DFT results

When orthorhombic sodium perchlorate is calculated with r²SCAN, the atomic volume is 13.2 Å³ per atom. Experiment gives NaClO4 (Cmcm) a volume of 13.58 Å³/atom (diffraction).
We ran PET-OMAD-S (machine-learned potential) on GeSi3 (R3m) and found that its atomic volume is 20.6 Å³ per atom.
We ran LDA on GeSi$_5$ (P3m1, no. 156) (-1.2% strain applied along the [11-20] axis) and found that its atomic volume is 20.0 Å³ per atom.
When AlInSbAs (Pmm2, no. 25) is calculated with TPSS, the atomic volume is 29.2 Å³ per atom.
When orthorhombic bismuth metasilicate (Cmc2$_1$, no. 36) is calculated with MACE-MPA-0 (machine-learned potential), the atomic volume is 14.6 Å³ per atom.
When indium borate (C2/c, no. 15) is calculated with r²SCAN, the atomic volume is 10.1 Å³ per atom. In experiments on InBO3 (R-3c), the volume is 10.36 Å³/atom (296 K, diffraction).
We ran HSE06 on NiPt$_2$Hf (I4/mmm, no. 139) and found that its atomic volume is 15.1 Å³ per atom.
When SrAsP$_2$ (P-1, no. 2) is calculated with PBEsol, the atomic volume is 22.8 Å³ per atom.
When TiCr2 (Fd-3m) is calculated with HSE06, the atomic volume is 13.0 Å³ per atom. Experimentally, TiCr2 (P63/mmc) has a volume of 14.05 Å³/atom (diffraction).
When GaCuBeSe$_3$ (Cc, no. 9) is calculated with r²SCAN, the atomic volume is 20.2 Å³ per atom.
When Sm$_4$O$_4$Se$_3$ (Amm2, no. 38) is calculated with r²SCAN, the atomic volume is 19.2 Å³ per atom. Experiment gives it a volume of 19.02 Å³/atom (293 K, diffraction).
We ran AM05 on AgAu$_2$CuCs$_4$ (Pmm2, no. 25) and found that its atomic volume is 38.9 Å³ per atom.
When Ag$_3$Zr$_2$ (P4/nmm, no. 129) is calculated with r2SCAN+D3(BJ)-ATM, the atomic volume is 19.1 Å³ per atom.
We ran r2SCAN+rVV10 on Sn4GeSe6 (Cc) and found that its atomic volume is 30.5 Å³ per atom.
When Lu$_2$LiRbO$_4$ (Cmcm, no. 63) is calculated with r²SCAN, the atomic volume is 13.8 Å³ per atom.
When wurtzite beryllium oxide (+2.4% strain applied along the [1-100] axis) is calculated with Tersoff (force field), the atomic volume is 7.5 Å³ per atom. When unstrained BeO (P63mc) is measured, the volume is 6.90 Å³/atom (diffraction).
When TiRuRhAl (F-43m) (-2.4% biaxial strain in the (110) plane) is calculated with MS0, the atomic volume is 13.3 Å³ per atom.
We ran r²SCAN on GaMgSb (Pnma, no. 62) and found that its atomic volume is 24.5 Å³ per atom.
When Cu$_3$Mg$_2$Sc (P4/mmm, no. 123) is calculated with r²SCAN, the atomic volume is 15.9 Å³ per atom.
We ran r²SCAN on Mg$_3$K$_2$RbH$_9$ (R-3m, no. 166) and found that its atomic volume is 14.4 Å³ per atom.
We ran HSE06 on Li7Cu (Cmmm) (remark: doubtful: it relaxed to a cell whose proportions differ from the given one's by over 8%) and found that its atomic volume is 18.1 Å³ per atom.
When TlPuCl5 (C2/c) is calculated with r2SCAN+U, the atomic volume is 33.9 Å³ per atom.
When oxide argyrodite Li$_6$PO$_5$Br is calculated with MACE-MPA-0 (machine-learned potential), the atomic volume is 11.5 Å³ per atom.
We ran r²SCAN on Ru$_2$Gd (P6$_3$/mmc, no. 194) and found that its atomic volume is 17.9 Å³ per atom.
When NbCoSe2 (P-4m2) is calculated with vdW-DF-cx, the atomic volume is 20.3 Å³ per atom.
When In$_2$O$_6$BrCl (R3m, no. 160) is calculated with r2SCAN0+SOC, the atomic volume is 17.7 Å³ per atom.
We ran MACE-MPA-0 (machine-learned potential) on Co$_2$TbB$_2$ (I4/mmm, no. 139) (remark: not the ground state) and found that its atomic volume is 11.9 Å³ per atom.
When NiFe$_3$Hf$_8$ (P422, no. 89) is calculated with HSEsol, the atomic volume is 17.6 Å³ per atom.
When SnCdCu$_2$Se$_3$S (Cm, no. 8) is calculated with r²SCAN, the atomic volume is 23.7 Å³ per atom.
We ran PBEsol on Ca2RhCuN (P4/mmm) and found that its atomic volume is 18.0 Å³ per atom.
We ran r²SCAN on Pd$_7$Ca$_2$Si$_4$ (Pmn2$_1$, no. 31) and found that its atomic volume is 16.8 Å³ per atom.
When Au$_6$PtMg$_5$ (Immm, no. 71) is calculated with r²SCAN, the atomic volume is 17.1 Å³ per atom.